Calculated properties

Q: What does r2SCAN give for ZrCuGe$_2$ [No. 129]?
A: The phonon contribution to the basal-plane electrical resistivity at 300 K is 19.83 micro-ohm cm, the phonon-limited resistivity along the c axis at 300 K is 40.73 micro-ohm cm, the λ is 0.441 and the electron mean free path λ (300 K) is 6.637 nm.

Q: What does PBEsol give for ordered Ca$_{0.2}$Sr$_{0.8}$ [No. 166] (at the lattice parameters of BaSr$_4$) (remark: doubtful)?
A: The phonon contribution to the basal-plane electrical resistivity at 300 K is 48.34 micro-ohm cm, the phonon-limited resistivity along the c axis at 300 K is 41.67 micro-ohm cm, the λ is 0.222 and the electron mean free path λ (300 K) is 12.38 nm.

Task: estimate the r2SCAN result for TaNi$_6$Ga [No. 187].
Answer: phonon contribution to the basal-plane electrical resistivity at 300 K 54.72 micro-ohm cm, phonon-limited resistivity along the c axis at 300 K 19.51 micro-ohm cm, λ 0.202 and electron mean free path λ (300 K) 8.085 nm

Q: What does PBEsol give for alpha-Ti (uniaxial ε_[0001] = +2%, ε$_⊥$ = 0)?
A: The phonon contribution to the basal-plane electrical resistivity at 300 K is 48.86 micro-ohm cm, the phonon-limited resistivity along the c axis at 300 K is 45.85 micro-ohm cm, the λ is 0.548 and the electron mean free path λ (300 K) is 2.756 nm.
Experimentally, unstrained Ti (P63/mmc) has a resistivity of 45.35 μΩ cm (single crystal, in the basal plane, 273 K), a resistivity of 48 μΩ cm (single crystal, along c, 273 K) and an electron–phonon coupling constant of 0.38 (empirical, from tunnelling, Tc and specific heat).

Q: What does r2SCAN give for V$_4$AuAlC$_2$ [No. 187]?
A: The phonon contribution to the basal-plane electrical resistivity at 300 K is 20.45 micro-ohm cm, the phonon-limited resistivity along the c axis at 300 K is 63.28 micro-ohm cm, the λ is 0.258 and the electron mean free path λ (300 K) is 6.830 nm.

Q: What does PBEsol give for Sc$_4$IrPd$_3$ [No. 123] (remark: doubtful)?
A: The phonon contribution to the basal-plane electrical resistivity at 300 K is 14.10 micro-ohm cm.

Q: What does PBEsol give for NiAs-type TiAs [P63/mmc] (at 6 GPa)?
A: The phonon contribution to the basal-plane electrical resistivity at 300 K is 46.20 micro-ohm cm, the phonon-limited resistivity along the c axis at 300 K is 24.81 micro-ohm cm, the λ is 0.352 and the electron mean free path λ (300 K) is 3.691 nm.

Q: What does PBEsol give for TaIrGe [No. 189] (at the lattice parameters of TaNiGe) (remark: doubtful)?
A: The phonon contribution to the basal-plane electrical resistivity at 300 K is 318.6 micro-ohm cm, the phonon-limited resistivity along the c axis at 300 K is 156.5 micro-ohm cm, the λ is 1.168 and the electron mean free path λ (300 K) is 1.469 nm.

Q: What does r2SCAN give for Ca2IrB [R3m]?
A: The phonon contribution to the basal-plane electrical resistivity at 300 K is 13.03 micro-ohm cm, the phonon-limited resistivity along the c axis at 300 K is 43.89 micro-ohm cm, the λ is 0.322 and the electron mean free path λ (300 K) is 11.54 nm.

Q: What does r2SCAN give for CaCuAl [No. 129] (at the lattice parameters of CaPtAl)?
A: The phonon contribution to the basal-plane electrical resistivity at 300 K is 9.538 micro-ohm cm, the phonon-limited resistivity along the c axis at 300 K is 46.03 micro-ohm cm, the λ is 0.347 and the electron mean free path λ (300 K) is 9.708 nm.

Task: estimate the r2SCAN result for ZrPtGe [No. 186] (remark: doubtful).
Answer: phonon contribution to the basal-plane electrical resistivity at 300 K 50.29 micro-ohm cm, phonon-limited resistivity along the c axis at 300 K 139.4 micro-ohm cm, λ 0.437 and electron mean free path λ (300 K) 32.68 nm
Experimentally, ZrPtGe (Pnma) has a resistivity of 431 μΩ cm (polycrystal, 300 K, four-probe).

Task: estimate the PBEsol result for VTa [No. 129] (at the lattice parameters of VW).
Answer: phonon contribution to the basal-plane electrical resistivity at 300 K 19.83 micro-ohm cm, phonon-limited resistivity along the c axis at 300 K 20.23 micro-ohm cm, λ 1.087 and electron mean free path λ (300 K) 2.405 nm
Experiment gives unstrained Ta0.5V0.5 (alloy, Im-3m) an electron–phonon coupling constant of 0.558 (by McMillan's formula, McMillan formula).